{"formula": "ZrSiAs", "sg": "No. 62", "xc": "r2SCAN", "formation energy [eV per atom]": -0.80}
{"formula": "RbGdHgS3", "sg": "Cmcm", "xc": "r2SCAN+rVV10", "formation energy [eV per atom]": -1.48}
{"formula": "beta-Ni2P2O7", "xc": "r2SCAN+U+rVV10", "formation energy [eV per atom]": -2.07}
{"formula": "Ba4Se3SI4", "sg": "C2", "xc": "HSE06", "formation energy [eV per atom]": -1.82}
{"formula": "LuVNO", "sg": "No. 123", "xc": "r2SCAN", "formation energy [eV per atom]": -2.19}
{"formula": "C6H12N3OP", "sg": "No. 160", "xc": "r2SCAN+D3(BJ)", "formation energy [eV per atom]": -0.21}
{"formula": "NiCoTe4", "sg": "C2/m", "xc": "r2SCAN+rVV10", "formation energy [eV per atom]": -0.22}
{"formula": "MgScSbO5", "sg": "Cc", "xc": "r2SCAN+rVV10", "formation energy [eV per atom]": -2.70}
{"formula": "C10H16N2O3Se4", "sg": "No. 15", "xc": "PBEsol+D3", "remark": "doubtful: it includes the strain energy of another functional's geometry", "formation energy [eV per atom]": -0.15}
{"formula": "Cd2ZnSe3", "sg": "Imm2", "xc": "HSE06", "formation energy [eV per atom]": -0.79}
{"formula": "CrMnRh4Al2", "sg": "P4/mmm", "xc": "PBEsol", "formation energy [eV per atom]": -0.57}
{"formula": "BaSrCu2Se2F2", "sg": "P4mm", "xc": "r2SCAN", "formation energy [eV per atom]": -2.25}
{"formula": "C13H13NO3S", "sg": "No. 2", "xc": "r2SCAN+rVV10", "formation energy [eV per atom]": -0.19}
{"formula": "seligmannite (PbCuAsS3)", "xc": "OFR2", "formation energy [eV per atom]": -0.36}
{"formula": "Ga2BSb3", "sg": "No. 44", "xc": "PBEsol", "formation energy [eV per atom]": 0.12}
{"formula": "Li2GeS3", "sg": "No. 36", "xc": "r2SCAN", "formation energy [eV per atom]": -1.03}
{"formula": "Sc-Ti-Ag compound ScTiAg", "sg": "No. 63", "xc": "r2SCAN", "formation energy [eV per atom]": -0.07}
{"formula": "zinc-blende InSb", "sg": "F-43m", "xc": "BEEF-vdW", "formation energy [eV per atom]": -0.12, "observed": "formation enthalpy -30.5 kJ/mol"}
{"formula": "Hg2Ge2Bi3As", "sg": "No. 5", "xc": "HSE06", "formation energy [eV per atom]": 0.12}
{"formula": "Nb10Ge6C", "sg": "No. 162", "xc": "r2SCAN", "formation energy [eV per atom]": -0.61}
{"formula": "lanthanum palladium oxide (La4PdO7)", "sg": "No. 12", "xc": "r2SCAN", "formation energy [eV per atom]": -3.20}
{"formula": "Ta-W-Cr compound TaW5Cr", "sg": "No. 42", "xc": "PBEsol", "formation energy [eV per atom]": 0.02}
{"formula": "Co-Ni-Pt compound Co2Ni3Pt2", "sg": "No. 12", "xc": "r2SCAN", "formation energy [eV per atom]": -0.09}
{"formula": "lead mercury sulfide (PbHg2S3)", "sg": "No. 9", "xc": "SOGGA", "remark": "doubtful: it includes the strain energy of another functional's geometry", "formation energy [eV per atom]": -0.18}